DFT results

Formula; Space group; System; experiment; Theory; Remark; Result
hexagonal La₂O₃; P-3m1, No. 164; complex formed by a Si substitutional on La and a Hf substitutional on La (Si_{La}–Hf_{La}); -; HSE06; the host may rearrange around Hf_La–Si_La(0); binding energy (Hf_{La} (q = +1) + Si_{La} (q = -1) → (Hf_{La}–Si_{La}) (q = 0), isolated defects minus complex) 0.70 eV
NiF₂ (101) [P4₂/mnm] covered by DyCl₃ (021) [Cmcm]; -; -; -; r2SCAN+rVV10 with HSE06 band edges; 4f levels left out; "valence band offset (DyCl₃ relative to NiF₂) -0.07 eV; conduction band offset (DyCl₃ relative to NiF₂) -1.28 eV"
K₂CuF₄; Cmce, No. 64; (100) face, outermost layer F, subsurface K, from the bulk band edges; -; r2SCAN; -; E_vac − E_CBM 2.77 eV
Ca₃CdBr₆Cl₂; C2/m, No. 12; -; -; r2SCAN with spin–orbit coupling; -; "valence-band spin splitting 0.00 meV; valence-band spin-splitting coefficient α 0.00 eV Å; spin splitting ΔCB 0.00 meV; SOC-induced spin-splitting parameter α (conduction band) 0.00 eV Å"
α-quartz SiO₂; P3₂21, No. 154; complex formed by a N substitutional on O and a C substitutional on O (N_{O}–C_{O}); -; HSE06; "C_O–N_O(-1) has rearranged away from the named sites; C_O–N_O(-1) may not be converged"; binding energy (C_{O} (q = 0) + N_{O} (q = -1) → (C_{O}–N_{O}) (q = -1), isolated defects minus complex) 1.15 eV
3R-MoS₂; -; -; MoS2 (2H, P63/mmc): hole mass 0.8 m_e (in the basal plane, 20 K, ARPES); r2SCAN+rVV10; -; "electron density-of-states effective mass 4.5 m0; effective density of states for electrons at room temperature 2.4e+20 cm⁻³; splitting between the lowest and second-lowest conduction bands 0.71 eV; effective mass of holes 0.75 m0; hole density-of-states effective mass 0.75 m0; 300 K effective density of valence-band states NV 1.6e+19 cm⁻³"
Zn₂TaN₃; Cmc2₁, No. 36; W substitutional on Ta (W_{Ta}), in equilibrium with the competing phases the host would decompose into; -; r2SCAN with HSE06 band edges; -; "E_f(q = 0, EF = E_VBM) 1.39 eV; E_f(q = -1, EF = E_VBM) 4.54 eV"
Ba₅Al; C2/m, No. 12; -; -; r2SCAN; -; bulk modulus K 10 GPa